Computed values

| Compound | Symmetry | Case | Theory | Result | measured |
|---|---|---|---|---|---|
| AsBaO$_6$Ta | P312 | - | r2SCAN shifted to the HSE06 gap | zero-frequency electronic refractive index 1.88; electronic dielectric constant 3.54; refractive index n (λ = 589 nm) 1.91; birefringence in the long-wavelength limit 0.080; birefringence (λ = 589 nm) 0.089; Abbe number V$_d$ 38 | - |
| CeCoGe$_3$ | I4mm | +0.5% uniaxial strain along [100] | PET-OMat-S (machine-learned potential) | average volume per atom 18.3 Å3/atom | unstrained CeCoGe3 (I4mm): volume 18.34 Å³/atom (diffraction) |